DFT results

kusachiite (Bi₂CuO₄) by r²SCAN+U => max. atomic moment 0.65 μB, saturation magnetisation μ_0M_s 0.00 T, energy by which FM order is favored over the best competing order -7 meV per magnetic atom [measured: ordered moment 0.85 μB (for Cu, by neutron diffraction)]
Ag3Mg2PtO6 (C2/m) by DFT (r2SCAN) => bulk elastic modulus 129 GPa
trigonal SrZn₂As₂(10-11)/hexagonal ZnO(10-10) heterostructure by r²SCAN+rVV10 with HSE06 band edges => valence band offset ΔEv (positive if lower in ZnO) 2.47 eV, conduction band offset ΔEc (positive if lower in ZnO) 1.03 eV
CuAg₂Zn₅ (#139) by DFT (r2SCAN) => imaginary part of the interband dielectric function at 3 eV 13, imaginary part of the interband dielectric function at 5 eV 3.5